Computed values

crystal; symmetry; experiment; theory; result
RbMnSb; P4/nmm; -; HSE06 hybrid DFT; "high-frequency dielectric constant ε_∞ 7.09; RI 2.66; linear birefringence 0.482; sub-gap reflectivity R 0.206; electronic polarizability α_e 14.9 Å³ per formula unit"
LaSiBO5; P31; -; r2SCAN meta-GGA; "high-frequency dielectric constant ε_∞ 3.27; ε_0 − ε_∞ 7.63; RI 1.81; linear birefringence 0.014; sub-gap reflectivity R 0.083; electronic polarizability α_e 9.49 Å³ per formula unit"
B1 KBr; -; electronic permittivity = 2.43 (square of refractive index); DFT (PBEsol); high-frequency dielectric constant ε_∞ 2.62
Na₃GdBr₆; P2₁/c, monoclinic; -; r²SCAN+rVV10 and HSE06; "high-frequency dielectric constant ε_∞ 3.06; RI 1.75; linear birefringence 0.012; sub-gap reflectivity R 0.074; electronic polarizability α_e 28.1 Å³ per formula unit; max. polar LO freq. 224 1/cm"
MgZrF6; Fm-3m; -; HSE06 hybrid DFT; "high-frequency dielectric constant ε_∞ 1.90; RI 1.38; linear birefringence 0.000; sub-gap reflectivity R 0.025; electronic polarizability α_e 7.02 Å³ per formula unit"
SrCuIrO₆; C2, monoclinic; -; HSE06 hybrid DFT; "high-frequency dielectric constant ε_∞ 6.13; RI 2.48; linear birefringence 0.770; sub-gap reflectivity R 0.180; electronic polarizability α_e 18.4 Å³ per formula unit"
Ti₅O₉; P1, triclinic; -; r²SCAN+U and HSE06; "high-frequency dielectric constant ε_∞ 6.53; ε_0 − ε_∞ 31.2; RI 2.56; linear birefringence 0.315; sub-gap reflectivity R 0.191; electronic polarizability α_e 23.2 Å³ per formula unit"
As₂Te₂Se; R-3m, rhombohedral; -; r2SCAN meta-GGA; high-frequency dielectric constant ε_∞ 32.89
BaSrTeSe; R3m, rhombohedral; -; r²SCAN and r²SCAN+rVV10; "high-frequency dielectric constant ε_∞ 5.15; ε_0 − ε_∞ 5.90; RI 2.27; linear birefringence 0.001; sub-gap reflectivity R 0.151; electronic polarizability α_e 20.2 Å³ per formula unit"
rock-salt CaO; Fm-3m; electronic permittivity = 3.27; r²SCAN0; "high-frequency dielectric constant ε_∞ 3.21; lowest optical phonon frequency at Γ 297 1/cm; top of the phonon spectrum at Γ with the LO–TO correction applied 587 1/cm"
YZnInSe₃; Cmcm, orthorhombic; -; r²SCAN and r²SCAN+rVV10; "high-frequency dielectric constant ε_∞ 7.86; ε_0 − ε_∞ 27.2; RI 2.80; linear birefringence 0.102; sub-gap reflectivity R 0.225; electronic polarizability α_e 26.1 Å³ per formula unit"
Rb₃Nb(O₂)₄; I-42m, tetragonal; -; HSE06 hybrid DFT; "high-frequency dielectric constant ε_∞ 2.59; RI 1.61; linear birefringence 0.006; sub-gap reflectivity R 0.054; electronic polarizability α_e 16.6 Å³ per formula unit"